crystal; symmetry; system; theory; result; observed
hafnium platinum sulfide HfPtS4; P1, no. 1; at p = 1.5 GPa; HSE06+D3(BJ); calculated min. direct gap 1.628 eV; -
Sr2AsBr; R-3m; +3.6% biaxial strain in the (0001) plane, other dimensions held; PBE0; calculated min. direct gap 2.653 eV; -
GeSe2; I-42d, no. 122; at p = 6 GPa; HSE06 hybrid DFT; "calculated min. direct gap 2.246 eV; hole effective mass mh* harmonically averaged over directions 0.328 m_e"; GeSe2 (P21/c) at ambient pressure: band gap 2.5 eV (crystalline)
fergusonite LuO4Ta; C2/c, no. 15; -; HSE06 hybrid DFT; calculated min. direct gap 5.796 eV; -
AsNa2PS4; P1, no. 1; +2% strain along the [001] axis, no transverse cell relaxation; DFT-LDA; calculated min. direct gap 1.287 eV; -
K2AlH5; P4/mmm; -; vdW-DF-cx; calculated min. direct gap 2.678 eV; -
indium gallium sulfide InGaS3; Cmc21, no. 36; -3% strain along the [100] axis, no transverse cell relaxation; PBE0-1/3; calculated min. direct gap 4.330 eV; unstrained InGaS3 (P61): band gap 2.73 eV (imaging spectroscopic ellipsometry)
Mg2TiO4; Imma; -1.6% biaxial strain in the (010) plane; r2SCAN0; calculated min. direct gap 6.202 eV; -
strontium zirconium lead oxide Sr4ZrPb3O12; P-1, no. 2; +1.6% biaxial strain in (010), no Poisson relaxation; vdW-DF2; calculated min. direct gap 1.241 eV; -
C17H22B10; P-1, no. 2; -; HSE06+D3; calculated min. direct gap 2.864 eV; -
indium sulfide In2S3; C2/m, no. 12; -; HSE06 hybrid DFT; calculated min. direct gap 1.868 eV; In2S3 (β, I41/amd): smallest direct gap 2.0 eV (300 K, optical)
Ag2CdGeS4; I-4, no. 82; +2.25% equibiaxial strain in (001); HSE06 hybrid DFT; "calculated min. direct gap 1.952 eV; strain-induced change in total energy 3.516 meV atom⁻¹; ⟨σ∥⟩ (tension positive) 1.055 GPa"; unstrained Ag2CdGeS4 (orthorhombic, Pna2_1, Pna21): band gap 2.32 eV